When cubic cobalt tin nitride (Co₃SnN) (space group #227) is calculated with DFT-r2SCAN, the real part of the dielectric function at 633 nm is 4.7 and the imaginary part of the relative permittivity at 633 nm is 22.
When tetragonal InPdAu₆ intermetallic (space group #139) is calculated with TM, the volume is 17.1 Å³/atom.
We ran DFT-r2SCAN on Li3TcH6 (space group Pnnm) and found that its volume is 7.2 Å³/atom.
We ran SevenNet-l3i5 (machine-learned potential) on rhombohedral Mo₂Si₃C₅ (space group #160) and found that its lowest zone-center optical phonon frequency (negative if imaginary) is 60.84 cm^-1.
We ran BLYP on orthorhombic Ge₂N₂O (space group #36) ([010] axis strained by +2%, remaining dimensions unchanged) and found that its computed electronic band gap is 1.95 eV.
When cubic sodium strontium manganese hydride (NaSr₂MnH₆) (space group #225) is calculated with DFT-HSE06, the computed electronic band gap is 3.07 eV.
We ran r²SCAN+U on a random substitutional alloy of CaMo₀.₇₅V₀.₂₅O₃ (space group #62) and found that its average magnitude of the local Mo spin moment (atomic spheres) is 0.90 μB and its average magnitude of the local V spin moment (atomic spheres) is 1.08 μB.
We ran r²SCANh on alpha-KHF₂ (space group #140) and found that its unit cell dimension a is 5.605 angstrom and its length of lattice vector c is 6.720 angstrom. In experiments on it, a = 5.668, c = 6.801 Å (X-ray diffraction).
When Sc2Zn3Sn3 (space group Pmmm) is calculated with DFT-r2SCAN, the formation energy is -0.32 eV/atom.
We ran DFT-HSE06 on rhombohedral potassium bismuth plutonium sulfide (K₃Bi₃PuS₈) (space group #166) and found that its computed smallest direct gap is 1.87 eV.
When orthorhombic titanium chromium germanide (Ti₈CrGe₂) (space group #71) is calculated with DFT-r2SCAN, the net magnetic moment μ is 0.00 μB per atom.
When Cs2MgGeTe4 (space group I-42m) is calculated with DFT-HSE06, the computed electronic band gap is 1.63 eV.
We ran DFT-HSE06 on the point defect Cd_Ca in orthorhombic calcium gallium oxide (Ca₂Ga₂O₅) (space group #46) (on 1 of 8 sublattice sites) and found that its energy of substitution is 4.33 eV.
When tetragonal CoPdIn₂ intermetallic (space group #123) is calculated with DFT-r2SCAN, the minimum cobalt–indium bond distance d_min is 2.72 angstrom and the minimum palladium–indium bond distance d_min is 2.82 angstrom.
We ran r²SCAN+U on monoclinic bismuth manganese vanadium oxide (BiMnVO₅) (space group #14) and found that its D_calc is 5.61 g/cm^3 and its decomposition energy ΔEd (compound minus competing phases) is 5 meV/atom.
When tetragonal Co₂PdFe₄ intermetallic (space group #107) ((110) biaxial strain, ε = -1.6%) is calculated with MACE-MPA-0 (machine-learned potential), the E_strain is 7.119 meV/atom and the mean in-plane stress σ∥ (positive = tensile) is -5.963 GPa.